DFT results

Compound; Space group; System; Theory; Remark; Result; measured
keutschite (AgCu₂AsS₄); -; -; HSE06 + spin-orbit coupling; -; "Seebeck tensor component Saa at 600 K without doping -245 μV K⁻¹; Seebeck tensor component Saa at 900 K without doping -74 μV K⁻¹; intrinsic Seebeck coefficient along the c axis at 900 K 82 μV K⁻¹"; -
orthorhombic SnGeSi₁₀; Pmm2, No. 25; P-for-Si substitution (site 8 of 10), 1 out of 20; DFT-PBEsol; doubtful; "net spin magnetization integrated over the cell 0.093 μ_B; largest single-site spin moment (m_max) 0.011 μ_B"; -
β-gallium monosulfide; -; evaluated at temperature T = 300 K; r²SCAN+rVV10; -; "upper cut-off frequency enclosing 50% of the integrated spectral thermal conductivity κ(ω) for 100 nm grains 85 cm^-1; upper cut-off frequency enclosing 90% of the integrated spectral thermal conductivity κ(ω) for 100 nm grains 144 cm^-1"; -
Ta6Cr2MoCo3; Immm; -; SevenNet-l3i5 (machine-learned potential); -; ΔEf -0.17 eV/atom; -
monoclinic BaPt(SO₄)₂; C2/m, No. 12; n-type conduction; HSE06 + spin-orbit coupling; -; "(PF/τ)_max (300 K) 21 ×10¹⁰ W/(m K² s); (PF/τ)_max (600 K) 28 ×10¹⁰ W/(m K² s); (PF/τ)_max (900 K) 33 ×10¹⁰ W/(m K² s)"; -
orthorhombic Ba₂Ga₃Sn; Fmmm, No. 69; -; DFT (r2SCAN); -; "average Bader volume of Ba 30.1 Å3; average Bader volume of Ga 28.3 Å3; average Bader volume of Sn 37.5 Å3"; -
tetragonal Cd₃IrAu₂; P4/mmm, No. 123; -; rMS-RPBEl; doubtful: it relaxed to a cell whose proportions differ from the given one's by over 8%; calculated energy band gap 0.00 eV; -
Ba2Cu2HfS5; C2/m; holes; r²SCAN + spin-orbit coupling; The undoped crystal's own electrons and holes change the coefficient by 10 μV/K or more up to 10¹⁹ per cm³ at 600 K and up to 10²⁰ at 900 K, and the second set's often at heavier doping and lower temperature too. Those values, of which some even have their sign reversed, hang on the gap, and on giving electrons and holes the same relaxation time. r2SCAN usually makes a gap too narrow. HSE06 gives these bands a gap of 1.07 eV; "thermoelectric power at 300 K and a carrier density of 1e+18 cm⁻³ 472 μV K⁻¹; thermoelectric power at 300 K and a carrier density of 1e+19 cm⁻³ 278 μV K⁻¹; thermoelectric power at 300 K and a carrier density of 1e+20 cm⁻³ 116 μV K⁻¹; thermoelectric power at 300 K and a carrier density of 1e+21 cm⁻³ 61 μV K⁻¹"; -
Y2H2ClI3; P3m1; -; r²SCAN+D3(BJ); -; ΔEf -1.71 eV/atom; -
cubic TaW; Fd-3m, No. 227; -; DFT (r2SCAN); -; "D(EF) with spin-orbit interaction 0.77 per eV per atom; E_coh with spin-orbit coupling 7.62 eV/atom"; -
melt-quenched amorphous YO (atomic ratio Y:O = 40:60); -; S-for-O substitution, averaged over sites, EF = E_VBM, chemical potentials from orthorhombic S₈ and molecular O₂; DFT (r2SCAN); "the same calculation in HSE06 failed its lab check; a learned potential made the glass"; "formation energy of the defect with charge +2 0.82 eV; formation energy of the defect with charge +1 2.26 eV; formation energy of the defect with charge 0 2.65 eV; formation energy of the defect with charge -1 6.63 eV"; -
triclinic C₃₆H₁₆F₁₀O₂; P-1, No. 2; -; r²SCAN+rVV10; -; me* 1.20 mₑ; -
triclinic C₇H₁₂ClNO₃S; P-1, No. 2; -; r²SCAN+rVV10; -; "electron DOS effective mass 13 mₑ; electron effective density of states (Nc) at 300 K 1.2e+21 cm^-3; energy separation to the next conduction band 0.01 eV; effective mass (holes) 5.0 mₑ; density of states effective mass of holes 9.4 mₑ; VB effective density of states at 300 K 7.2e+20 cm^-3"; -
orthorhombic CuGe₃As₄; Pmn2₁, No. 31; -; hybrid DFT (HSE06); -; calculated energy band gap 0.00 eV; -
hexagonal Mn₃TiO₈; P6₃mc, No. 186; -; r²SCAN+U; -; "maximum phonon frequency 790 cm^-1; phonon band center 432 cm^-1; ΘD from the first moment of the phonon DOS 828 K; maximum phonon gap width Δω_max 18 cm^-1; zero-point vibrational energy (ZPVE) 80.3 meV/atom; specific heat cv at 298 K 0.611 J/(g K)"; -
MgZnO2; Pna21; (110) surface, ending in ZnO over ZnO, from the bulk band edges; hybrid DFT (HSE06); -; E_vac − E_VBM 7.54 eV; -
ilmenite-type manganese metastannate; -; -; r²SCAN+U; -; "F_vib including zero-point energy at 50 K 63 meV/atom; F_vib including zero-point energy at 100 K 62 meV/atom; F_vib including zero-point energy at 200 K 53 meV/atom; F_vib including zero-point energy at 298 K 36 meV/atom; F_vib including zero-point energy at 600 K -52 meV/atom; F_vib including zero-point energy at 1000 K -224 meV/atom"; -
Mg3N2; Ia-3; -; DFT (r2SCAN); -; "G 86 GPa; Young's modulus (Y) 207 GPa"; -
monoclinic SrMgZn₁₁; C2/m, No. 12; -; DFT (r2SCAN); -; "plasma frequency ωp 5.56 eV; rms electron group velocity at EF 8.78 ×10⁵ m/s; ρ0 × λ 15.1 ×10⁻¹⁶ Ω m²; plasma frequency along the direction where it is lowest 4.83 eV; maximum plasma energy ħω_p 6.73 eV; product of bulk resistivity and mean free path (ρ0λ) along the optimal axis 11.4 ×10⁻¹⁶ Ω m²"; -
hexagonal Y₃Mg₃Ir₂Ga; P-62m, No. 189; -; DFT (r2SCAN); -; "hyperbolic bandwidth 0.00 eV; absorptive part ε2 of the interband dielectric function averaged from 800 to 2500 nm 38"; -
Zr2TiPtN; P4/mmm; -; DFT (r2SCAN); -; "zirconium site moment 0.04 μ_B; titanium site moment 0.35 μ_B"; -
hexagonal Pd₆BeSb₂; P-62m, No. 189; -; DFT (r2SCAN); -; N(EF) 0.26 per eV per atom; -
Sc3Co2Al; P4/mmm; -; DFT (r2SCAN); -; "plasma frequency ωp 3.40 eV; rms electron group velocity at EF 4.46 ×10⁵ m/s; ρ0 × λ 20.2 ×10⁻¹⁶ Ω m²; plasma frequency along the direction where it is lowest 0.68 eV; maximum plasma energy ħω_p 4.14 eV; product of bulk resistivity and mean free path (ρ0λ) along the optimal axis 13.8 ×10⁻¹⁶ Ω m²"; -
Cd2Al; Immm; -; DFT-PBEsol; -; cell volume per atom 19.9 Å³/atom; -
monoclinic AgS₂; C2/m, No. 12; -; r²SCAN+rVV10 shifted to the HSE06 gap; -; "refractive index n (λ → ∞) 3.66; high-frequency relative permittivity 13.4; optical birefringence (λ → ∞) 0.990; optical birefringence at 589 nm 2.522; photon energy at which the direct absorption coefficient reaches 1 μm⁻¹ 1.09 eV"; -
orthorhombic LaFeHf₂N₄; Cmcm, No. 63; -; hybrid DFT (HSE06); -; calculated energy band gap 0.20 eV; -
β-magnesium molybdate; -; -; rSCAN; -; "onset of the high-absorption region (α ≥ 10/μm) 4.358 eV; reflectivity R(λ = 589 nm) 12.60 %; real refractive index (589 nm) 2.100; k at 589 nm 0.000; real refractive index (193 nm) 2.062; k at 193 nm 0.724"; refractive index = 1.82 (powder, at 589 nm, least principal value, grain immersion in white light)
tetragonal Mn₂AgAu₉; P4/mmm, No. 123; -; DFT (r2SCAN); -; "EFG Vzz (Mn) -0.09 ×10²¹ V/m²; absolute value of eQV_zz/h at the manganese nucleus 0.714 MHz; Mn NQR frequency ν_NQR (highest line) 0.209 MHz"; -
CuGaGeTe4; I-4; -; r²SCAN and r²SCAN+rVV10; signs depend on the cell's orientation; "electro-optic coefficient r41 7.98 pm/V; electro-optic coefficient r63 7.70 pm/V; electro-optic coefficient r51 3.54 pm/V; electro-optic coefficient r13 2.43 pm/V"; -
tetragonal SrAg₂Si₂; I4/mmm, No. 139; neutral vacant Sr site, Sr-rich; DFT (r2SCAN); -; "defect formation energy (no ionic relaxation) 4.07 eV; net magnetic moment change Δμ 0.0 μ_B"; -
LaAuZn2Ga; Imm2; -; DFT (r2SCAN); -; "unscreened Drude plasma energy 5.13 eV; minimum principal-axis bare plasma energy ħω_p,min 5.02 eV; lowest volume plasmon energy Ep 12.30 eV; LSPR quality factor −ε′/ε″ (λ = 633 nm) 0.25; solar absorptance of an opaque sample 37 %; luminous transmittance of a 10 nm thick film 29 %"; -
sanguite (potassium trichloridocuprate(II)); -; -; r²SCAN+U+rVV10; -; "absolute value of eQV_zz/h at the copper nucleus 61.9 MHz; Cu NQR frequency ν_NQR (highest line) 31.0 MHz"; -